First-principles data

scheelite-type KTcO4 (I41/a) was studied in DFT-r2SCAN, where its volume per atom equals 17 Å^3/atom. Measurements on it find a volume of 16.99 Å³/atom (diffraction).
Within r2SCAN+rVV10, rhombohedral Y<sub>2</sub>CBr<sub>2</sub> (R-3m, #166) is found to have a net spin moment of 0.0 μB/atom.
orthorhombic NiCoB (Fmmm, #69) was studied in DFT-r2SCAN, where its D<sub>calc</sub> equals 8.28 g/cm³, its energy above the lowest-energy combination of other phases equals 20 meV/atom, its atomisation energy per atom equals 5.41 eV atom⁻¹ and its Fermi-level density of states equals 0.54 per eV per atom.
monoclinic HgK<sub>2</sub>Br<sub>4</sub> (P2<sub>1</sub>/m, #11) was studied in r2SCAN+rVV10, where its net spin moment equals 0.0 μB/atom.
Within DFT-PBEsol, defect chalcopyrite Ga<sub>2</sub>ZnS<sub>4</sub> is found to have a static ε<sub>r</sub> of 9.
monoclinic HfHgNa<sub>2</sub>O<sub>4</sub> (P2/c, #13) (temperature: 300) was studied in Boltzmann equation in PET-MAD, on a structure that the potential relaxed and DFT didn't, where its isotropic average of the lattice thermal conductivity κ<sub>l</sub> at 300 K from MLP-based BTE calculations equals 2.51 W/m·K, its MLIP-BTE lattice thermal conductivity κ<sub>L</sub> in the best-conducting direction at 300 K equals 4.00 W/m·K, its MLIP-BTE phonon thermal conductivity at 300 K, minimised over all directions equals 1.47 W/m·K, its highest-to-lowest directional ratio of lattice thermal conductivity κ<sub>l</sub> at 300 K obtained by solving the BTE with a machine learning potential (MLP) equals 2.73, its Tr(κ<sub>L</sub>)/3 of the isotope-pure crystal at 300 K from the phonon Boltzmann equation with an ML interatomic potential equals 2.52 W/m·K and its mean frequency-normalised phonon linewidth at 300 K from MLIP-based Boltzmann transport equals 3.1 %.
ζ′-SnAu<sub>5</sub> (+1.6% [0001] uniaxial strain) was studied in DFT-PBEsol, where its mean transverse strain ε<sub>trans</sub> equals -0.536 %.
Within r2SCAN+U, monoclinic Mn<sub>2</sub>O<sub>4</sub>H (C2/m, #12) is found to have a D<sub>calc</sub> of 4.61 g/cm³ and an energy above the lowest-energy combination of other phases of -2 meV/atom.
hcp Ag (under 4.5 GPa pressure) was studied in PET-OMat-S (machine-learned potential) (remark: without LO-TO splitting), where its highest-frequency Γ mode without LO–TO splitting equals 179 cm⁻¹.
Zr4Sb2H (I4mm) was studied in DFT-r2SCAN, where its bulk modulus B equals 118 GPa.
Within DFT-r2SCAN, monoclinic IrTi<sub>3</sub>Si<sub>4</sub> (Pm, #6) (-0.75% [100] uniaxial strain) is found to have a lattice parameter a of 4.874 angstrom, a length of lattice vector b of 3.765 angstrom, a unit-cell edge length c of 6.234 angstrom, a D<sub>calc</sub> of 6.507 g/cm³, an avg. NN distance r<sub>NN</sub> of 2.468 angstrom and a shortest bond length from Si to its first coordination sphere of 2.408 angstrom.
Within DFT-HSE06, rhombohedral TaCu<sub>3</sub>SeS<sub>3</sub> (R3m, #160) is found to have a calculated band-gap energy of 2.8 eV.
A sheet of WS2 (P63/mmc) (3 layers) was studied in PBE+D3(BJ), where its energy of cleavage equals 0.6 J m-2.
a 10 µm zinc-blende AlGaN<sub>2</sub> layer doped at 1×10¹⁶ cm⁻³ was studied in PBE bands corrected to HSE06 with PBE electron-phonon scattering, in an energy-diffusion equation, where its field required for an electron-initiated impact ionization coefficient of 10⁴/cm equals 3.75 MV/cm.
Within DFT-HSE06, tetragonal InHgScC<sub>2</sub> (P-4m2, #115) is found to have a calculated band-gap energy of 0.7 eV.
Within PET-OMAD-S (machine-learned potential), YMg (R-3m) is found to have a G<sub>VRH</sub> of 21.43 GPa, an E<sub>VRH</sub> of 54.71 GPa, a C<sub>11</sub> of 51.55 GPa, a C<sub>12</sub> of 35.35 GPa, a C<sub>44</sub> of 40.14 GPa and an ω<sub>max</sub>(Γ) of the simulation cell of 223.5 cm⁻¹. Measurements on YMg (Pm-3m) find a shear modulus of 26.8 GPa (Voigt average from measured stiffnesses).